[r²SCAN+D3(BJ)] TiSi4C5 in P3m1: volume = 11 Å^3/atom
[r²SCAN+U] ZnMn(SeO₄)₂ in I4̄m2: volume = 12 Å^3/atom
[SevenNet-0 (machine-learned potential)] Ca₄Sb₂S in I4̄2d: volume = 29 Å^3/atom
[GAM] MgZn₃Se₃Te in Amm2, +3% biaxial strain in the (001) plane: volume = 28 Å^3/atom
[r²SCAN+rVV10] C₁₅H₁₂FN₃O₂ in P1̄: volume = 10 Å^3/atom
[r²SCAN+rVV10] C₁₅H₁₀BrFO in P1̄: volume = 10 Å^3/atom
[DFT (r2SCAN)] PtPdNiGa in Pmmm: volume = 14 Å^3/atom
[hybrid DFT (HSE06)] iridarsenite (IrAs2) in P21/c: volume = 17 Å^3/atom; vs expt.: volume 17.34 Å³/atom (diffraction)
[DFT (r2SCAN)] FeTi₂Si₂ in P4/mbm, +1% biaxial strain in the (100) plane (remark: doubtful): volume = 14 Å^3/atom
[DFT (r2SCAN)] Ag₂AuAl in I4/mmm: volume = 17 Å^3/atom
[SevenNet-0 (machine-learned potential)] W₃C₂ in Cmcm: volume = 11 Å^3/atom
[HSE06+D3] 2H-CrS2 in P63/mmc: volume = 16 Å^3/atom
[MACE-MPA-0 (machine-learned potential)] NiCo₂Ge₂ in P4/mbm: volume = 12 Å^3/atom
[DFT (r2SCAN)] NiAl₂ in P6̄2m: volume = 13 Å^3/atom
[r²SCAN+rVV10] Pt2Cu2Ga in R-3m: volume = 14 Å^3/atom
[r²SCAN+rVV10] VSn3S3Se5 in Pm: volume = 24 Å^3/atom
[rev-vdW-DF2] HfNiP in P6̄m2, +2.4% biaxial strain in the (0001) plane: volume = 15 Å^3/atom
[DFT (PBEsol)] LiCuGa₂O₄ in P6̄m2: volume = 11 Å^3/atom
[revPBE] A15 niobium-tin: volume = 19 Å^3/atom; vs expt.: volume 18.42 Å³/atom (diffraction)
[r²SCAN+rVV10] barium orthovanadate in R3̄m: volume = 16 Å^3/atom; vs expt.: volume 15.79 Å³/atom (diffraction)
[PET-OMat-S (machine-learned potential)] BeHg₃S₄ in P4̄3m: volume = 23 Å^3/atom
[PET-OMAD-S (machine-learned potential)] Zr₄HfGa in P4/mmm (remark: doubtful: it relaxed to a cell whose proportions differ from the given one's by over 8%): volume = 21 Å^3/atom
[DFT (r2SCAN)] rubidium metatitanate in Cmce: volume = 20 Å^3/atom
[PET-OMat-S (machine-learned potential)] In₃GaPAs₃ in P3m1: volume = 27 Å^3/atom
[DFT (PBEsol)] V6CrRu in Cmmm: volume = 13 Å^3/atom
[HSE03] CaMg₅Ga₂ in C2/m: volume = 23 Å^3/atom
[rev-vdW-DF2] germanium carbide in P6₃/mmc: volume = 16 Å^3/atom
[DFT (r2SCAN)] La6IrAu2 in P21/c: volume = 33 Å^3/atom
[DFT (r2SCAN)] Ta₅Nb₃Pt₂ in Amm2: volume = 17 Å^3/atom
[DFT (r2SCAN)] La5Ga2 in Ibam: volume = 30 Å^3/atom
[DFT (r2SCAN)] NaTl₂IrO₆ in R3: volume = 13 Å^3/atom
[DFT (r2SCAN)] Mo₂RhB₂ in Immm: volume = 11 Å^3/atom